| formula | symmetry | system | theory | remark | result | observed |
|---|---|---|---|---|---|---|
| TaSi3Ge4 | R3m, #160 | - | PET-OMAD-S (machine-learned potential) | - | min. optical phonon freq. at Γ (imag. as negative) 39.70 1/cm | - |
| CdHgSb4S8 | C2/m | - | rVV10 | - | compression modulus 33 GPa | - |
| Ba3CuSi2 | Pnma, #62 | - | r2SCAN | - | intraband plasma frequency 1.54 eV; RMS Fermi velocity 2.28 ×10⁵ m/s; bulk resistivity × electron mean free path 50.1 ×10⁻¹⁶ Ω m²; minimum plasma energy ħω_p 0.60 eV; plasma frequency along the direction where it is highest 2.40 eV; resistivity scaling figure of merit ρλ for the best axis 21.5 ×10⁻¹⁶ Ω m² | - |
| In2TeSe | P3m1, #156 | - | HSE06+D3 | - | theoretical energy band gap 0.85 eV | - |
| CaNiAlSi2 | I-4m2, #119 | - | r2SCAN | - | ρ × λ (worst axis) 24.6 ×10⁻¹⁶ Ω m² | - |
| Ga3Bi | P6_3/mmc, #194 | - | r2SCAN | - | ρ × λ (worst axis) 12.3 ×10⁻¹⁶ Ω m² | - |
| LiAl(PO4)(OH) | P-1 | - | r2SCAN shifted to the HSE06 gap | - | n (λ = 589 nm, E at 29° to c) 1.61; n (λ = 589 nm, E at 16° to b) 1.61; refractive index at 589 nm for light polarized at 22° to a 1.63 | - |
| NbS2H | - | ultrathin sheet | r2SCAN+D3(BJ) | - | theoretical energy band gap 2.61 eV | - |
| Na12LiIn6 | R-3, #148 | - | r2SCAN+rVV10 | - | shear elastic modulus 11 GPa; E 27 GPa | - |
| Na5Nd4Si4O16F | I-4, #82 | sulfur atom occupying a fluorine lattice site | r2SCAN with HSE06 band edges | further charges may be stable | zero-phonon transition energy for electron capture by the q = 0 defect 4.06 eV; Franck–Condon shift for electron capture at charge 0 1.49 eV; mean phonon energy E_ph for capture of an electron by the 0 charge state 51 meV; Huang–Rhys factor (lower bound) for electron capture in the 0 charge state 29.4; emission peak energy for radiative electron capture in charge state 0 2.57 eV | - |
| BiGaTeO6 | P312, #149 | - | r2SCAN | signs depend on the cell's orientation | lattice contribution to the linear electro-optic coefficient r22 1.46 pm/V; lattice contribution to the linear electro-optic coefficient r41 -0.76 pm/V | - |
| NpH2Br8 | C2/m, #12 | - | r2SCAN+rVV10 | - | 6d orbital population per Np atom (occupied states) 2.6; 5f orbital population per Np atom (occupied states) 3.9; barycentre of the filled part of the Np 5f band referenced to the valence band edge E_v -1.16 eV; 1s orbital population per H atom (occupied states) 0.5; barycentre of the filled part of the H 1s band referenced to the valence band edge E_v -4.51 eV; 4p orbital population per Br atom (occupied states) 5.1 | - |
| rock-salt gallium nitride | Fm-3m, #225 | - | r2SCAN | - | formation energy per atom -0.18 eV atom⁻¹ | GaN (P63mc): formation enthalpy = -100 kJ/mol, or -0.54 eV/atom |
| CaNiN | P42/mmc | (102) surface, no spin | PBEsol | - | work function 3.40 eV | - |
| CoNi2Cu2Al5 | P4mm, #99 | - | optPBE-vdW | - | density of electronic states g(E) within roughly 0.2 eV on either side of the Fermi level 0.336 states/eV per atom; max. atomic spin moment m_s 0.485 μB | - |
| Ca3V2O7 | Cmc21 | - | r2SCAN+U | - | mass per unit volume 4.00 g/cm^3 | - |
| V3In | P4/mmm, #123 | - | MACE-MPA-0 (machine-learned potential) | - | V/N 15.4 Å³ per atom | - |
| Zr3Nb2Ga3 | P63/mcm | - | r2SCAN | - | EFG tensor eigenvalue V_zz for Zr -5.25 ×10²¹ V/m²; electric field gradient asymmetry η at the zirconium nucleus 0.52; modulus of the zirconium nuclear quadrupole coupling e²Qq/h 22.3 MHz; highest NQR transition frequency for Zr 6.39 MHz; EFG tensor eigenvalue V_zz for Nb -2.25 ×10²¹ V/m²; electric field gradient asymmetry η at the niobium nucleus 0.00 | - |
| Ti2TaAuC | P4/mmm, #123 | - | r2SCAN | - | V/N 14.8 Å³ per atom | - |
| InGa5Se2S4 | Cm, #8 | ultrathin sheet, 2L | rVV10 | - | cleavage energy E_cl 0.35 J m-2 | - |
| I41/a BaWO4(001) on I-42m Ag2ZnSnS4(001) | - | - | r2SCAN+rVV10 with HSE06 band edges | - | VBO (BaWO4 relative to Ag2ZnSnS4) -2.98 eV; CBO (BaWO4 relative to Ag2ZnSnS4) 1.91 eV | - |
| ZrNb3O6 | R-3 | (11-20) surface, ending in O over O, NbO and NbO | r2SCAN | - | surface energy σ 1.31 J m-2 | - |
| Sn4S7Te | R3m, #160 | - | HSE06 | - | min. optical phonon freq. at Γ (imag. as negative) 58.58 1/cm | - |
| Ba5Al5Si | P-6m2, #187 | - | r2SCAN | - | D(E_F) 0.30 per eV per atom | - |
| TiPd4Pt3 | Immm, #71 | - | r2SCAN | - | optical dielectric constant (real part, 633 nm) -16; imaginary part of the dielectric function at 633 nm 33 | - |
| Pd3Au3Ga2 | P-62m, #189 | - | r2SCAN | - | unscreened plasma energy of the conduction electrons 6.10 eV; minimum unscreened plasma energy over polarizations 5.37 eV; Q_LSP (−ε′/ε″) at 633 nm 0.53; fraction of incident sunlight absorbed by an opaque specimen 35 %; daylight transmittance of a 10 nm film 37 %; spectral extent of optical hyperbolicity 0.00 eV | - |
| vertical GaGeTe/In2Se3-oct heterostructure of monolayers | - | - | HSE06 with r2SCAN's spin-orbit shift | unreliable, as it has next to no gap | theoretical E_g(In2Se3-oct) 1.50 eV; theoretical E_g(GaGeTe) 1.58 eV | - |
| Sc2FeAu | P4/mmm | - | r2SCAN | - | spectral extent of optical hyperbolicity 0.00 eV; interband ε_2 averaged over 800–2500 nm 14 | - |
| BaPbGeO4 | P2_12_12_1, #19 | - | r2SCAN | - | √⟨u_a²⟩ of Ge at 298 K 0.083 Å; RMS atomic displacement (Ge, b axis, 298 K) 0.090 Å; rms vibrational amplitude of germanium in the c direction at 298 K 0.079 Å; √⟨u_a²⟩ of O at 298 K 0.116 Å; RMS atomic displacement (O, b axis, 298 K) 0.116 Å; rms vibrational amplitude of oxygen in the c direction at 298 K 0.122 Å | - |
| K2Li2PdO4 | C2/m, #12 | - | r2SCAN | - | 3p orbital population per K atom (occupied states) 5.9; barycentre of the filled part of the K 3p band referenced to the valence band edge E_v -12.87 eV; 4d orbital population per Pd atom (occupied states) 8.0; barycentre of the filled part of the Pd 4d band referenced to the valence band edge E_v -3.53 eV; 2p orbital population per O atom (occupied states) 5.1; barycentre of the filled part of the O 2p band referenced to the valence band edge E_v -2.00 eV | - |
| LaSrZn2Sn2 | P-3m1, #164 | - | PBEsol | - | formation energy per atom -0.61 eV atom⁻¹ | - |
| Sr2NiScPO3 | P4/nmm | (100) surface, ending in Sr2NiScPO3 over Sr2NiScPO3 | r2SCAN | - | work function 2.76 eV | - |